Within DFT-HSE06, Ir1 Mn2 Sn1 [No. 216] (remark: not the ground state) is found to have a magnetic moment per atom of 2.25 μB/atom. Experimentally, Ir1 Mn2 Sn1 (inverse tetragonal Heusler, I-4m2) has a saturation moment per atom of 0.375 μB (1.8 K, SQUID magnetometry).